{"formula": "SrMg3Zn3", "sg": "P63/m, hexagonal", "xc": "r2SCAN", "K0 [GPa]": 37}
{"formula": "Cd3MgO", "sg": "Pm-3m, cubic", "xc": "MACE-MPA-0 (machine-learned potential)", "K0 [GPa]": 172}
{"formula": "Nb2Ir2GaBi", "sg": "I-42d, tetragonal", "xc": "r2SCAN", "K0 [GPa]": 177}
{"formula": "SrMg5In6", "sg": "Cmmm, orthorhombic", "xc": "r2SCAN", "K0 [GPa]": 42}
{"formula": "alpha-quartz SiO2", "sg": "P3221", "xc": "PBEsol", "K0 [GPa]": 32, "experimental value": "bulk modulus = 37 GPa (quartz, 298 K)"}
{"formula": "Al2SbAs", "sg": "R3m, rhombohedral", "xc": "r2SCAN+rVV10", "K0 [GPa]": 65}
{"formula": "Ti3GeC", "sg": "Cmcm, orthorhombic", "xc": "r2SCAN", "K0 [GPa]": 167}
{"formula": "MgScZrN3", "sg": "C2/m, monoclinic", "xc": "r2SCAN", "K0 [GPa]": 199}
{"formula": "Sc6ZrSe8", "sg": "Fm-3m, cubic", "xc": "r2SCAN", "K0 [GPa]": 79}
{"formula": "Zn2GeO4", "sg": "P4122", "xc": "r2SCAN", "K0 [GPa]": 187, "experimental value": "Zn2GeO4 (R-3): bulk modulus = 117.8 GPa (powder, 295 K, synchrotron X-ray diffraction in a diamond anvil cell)"}
{"formula": "Ti3Cu3N", "sg": "Fd-3m", "xc": "r2SCAN", "K0 [GPa]": 178}
{"formula": "Er2Ni2In", "sg": "P4/mbm, tetragonal", "xc": "r2SCAN", "K0 [GPa]": 94}